compound  symmetry  case  method  remark  result  experiment
triclinic C<sub>6</sub>H<sub>4</sub>Cl<sub>5</sub>NSTe<sub>2</sub>  P-1  -  r2SCAN+rVV10  -  computed min. direct gap (incl. SOC) 1.30 eV  -
tetragonal La<sub>2</sub>MgNi<sub>4</sub>Si<sub>3</sub>  P-4m2  -  r2SCAN  -  electronic DOS at the Fermi energy 0.54 per eV per atom  -
Ba2Pt3Ge5  Ibam  -  r2SCAN  -  germanium 4p occupation number per atom 2.9; occupied Ge 4p band centre relative to E<sub>F</sub> -3.36 eV  -
trigonal ordered HgS<sub>0.25</sub>Te<sub>0.75</sub>  P3m1  -  PBEsol+U  -  average volume per atom 32 Å3/atom  -
rock-salt TlCl  Fm-3m  (110) biaxial strain, ε = -1%  PET-OMat-S (machine-learned potential)  -  lowest Γ-point phonon frequency excluding acoustic modes (imaginary reported as negative) 60.98 cm-1  -
tetragonal Mg<sub>2</sub>AuGaSe<sub>4</sub>  I-42m  pressure: 2 GPa  MN15  -  computed E<sub>gap</sub> 3.4 eV  -
rhombohedral ordered BaSe<sub>0.5</sub>S<sub>0.5</sub>  R-3m  Se vacancy (V<sub>Se</sub>)  DD-RSH-CAM  further charges may be stable  (+2/+1) double donor level above the valence band 2.26 eV; (+2/+1) double donor level below the conduction band 1.33 eV; (+1/0) donor level above the valence band 3.35 eV; (+1/0) donor level below the conduction band 0.24 eV  -
Fe(AsF3)2(AsF6)2  P21/c  -  r2SCAN+U+rVV10  -  average volume per atom 14 Å3/atom  -
tetragonal LiHfON  I4<sub>1</sub>md  -  r2SCAN+rVV10  -  self-trapped hole (STH) binding energy 0.22 eV; hole polaron level above the VBM 0.88 eV  -
trigonal FrK<sub>2</sub>H<sub>3</sub>  P-3m1  -  r2SCAN  -  static ε<sub>r</sub> 9  -
cubic GeAs<sub>4</sub>Se<sub>8</sub>  F-43m  -  r2SCAN+rVV10  -  pressure derivative of the highest mode frequency 5.6 cm-1/GPa; Grüneisen parameter of the highest-frequency mode 0.86; minimum mode Grüneisen parameter for frequencies at or above 50 cm-1 0.0; bulk modulus B 40 GPa  -
hexagonal Sc<sub>5</sub>As<sub>3</sub>  P6<sub>3</sub>/mcm  neutral As self-interstitial (As<sub>i</sub>), supercell size: 32 atoms  r2SCAN  -  largest host-atom relaxation distance 0.129 Å  -
orthorhombic Tl<sub>3</sub>PS<sub>4</sub>  Pnma  -  MS2  -  average volume per atom 27 Å3/atom  volume 26.53 Å³/atom (diffraction)
film of cubic AgSbF<sub>6</sub>(110) on tetragonal Ga<sub>2</sub>AsP(112) [zincblende (110)]  -  -  r2SCAN+rVV10  -  interface separation energy 0.48 J/m2; shortest nearest-neighbour distance across the interface 2.12 Å; potential step due to the interface dipole 1.22 eV  -
rhombohedral Mg<sub>3</sub>Ga<sub>2</sub>O<sub>6</sub>  R3m  neutral Mg vacancy (V<sub>Mg</sub>) (site 1 of 3), supercell size: 33 atoms  PBEsol  -  total spin moment m<sub>s</sub> of the cell 2 Bohr magnetons; maximum spin magnetic moment on a single atom 0.467 Bohr magnetons  -
tetragonal BaCoRuGe<sub>2</sub>  I-4m2  -  r2SCAN  -  barium 5p occupation number per atom 6.0; occupied Ba 5p band centre relative to E<sub>F</sub> -13.38 eV; cobalt 3d occupation number per atom 8.0; occupied Co 3d band centre relative to E<sub>F</sub> -1.39 eV; ruthenium 4d occupation number per atom 7.6; occupied Ru 4d band centre relative to E<sub>F</sub> -2.30 eV  -